RbKNaF4 (Cmc2_1) was studied in r2SCAN, where its cell volume per atom equals 18.0 A^3/atom. WMo2N (Pmma) was studied in r2SCAN, where its cell volume per atom equals 13.1 A^3/atom. Within r2SCAN, two-layer pseudowollastonite (CaSiO3) (biaxial ε∥ = +1%, (001) plane) is found to have a cell volume per atom of 13.3 A^3/atom. As measured, unstrained CaSiO3 (C2/c) has a volume of 13.27 Å³/atom (diffraction). Y3ScC2 (C2/m) was studied in r²SCAN+rVV10, where its cell volume per atom equals 21.7 A^3/atom. Within PBEsol, MgZnO2 (P4/mmm) ([110] axis strained uniaxially by -3%) is found to have a cell volume per atom of 9.5 A^3/atom. KErO2 (R-3m) was studied in PBEsol, where its cell volume per atom equals 15.5 A^3/atom. In experiments on KErO2 (R-3m), the volume is 15.78 Å³/atom (diffraction). Sc2Ir5Sb (Pbam) was studied in r2SCAN, where its cell volume per atom equals 15.8 A^3/atom. Mn2CoPo3 (I-4m2) was studied in r2SCAN, where its cell volume per atom equals 32.8 A^3/atom. CaAcBiTe (R3m) was studied in r²SCAN+rVV10, where its cell volume per atom equals 36.6 A^3/atom. Within PBEsol, orthorhombic perovskite CaZrO3 (biaxial ε∥ = +0.8%, (010) plane) is found to have a cell volume per atom of 12.9 A^3/atom. In experiments on unstrained CaZrO3 (Pnma), the volume is 12.87 Å³/atom (diffraction). Within vdW-DF2, alpha-MoO3 (Pnma) is found to have a cell volume per atom of 13.8 A^3/atom. In the lab, it shows a volume of 12.69 Å³/atom (diffraction). Within r2SCAN, CoPd3Cu2 (P4/mmm) is found to have a cell volume per atom of 13.3 A^3/atom. Pb2SiSe4 (P21/c) was studied in r²SCAN+rVV10, where its cell volume per atom equals 28.4 A^3/atom. In experiments on Pb2SiSe4 (P21/c), the volume is 27.97 Å³/atom (diffraction). Within PET-OMat-S (machine-learned potential), BaLuCu2Ge2 (P-3m1) is found to have a cell volume per atom of 21.9 A^3/atom. Within PBEsol, NaAlSbH (P63mc) is found to have a cell volume per atom of 21.9 A^3/atom. Within r2SCAN, InSiP3 (Pnma) is found to have a cell volume per atom of 20.5 A^3/atom.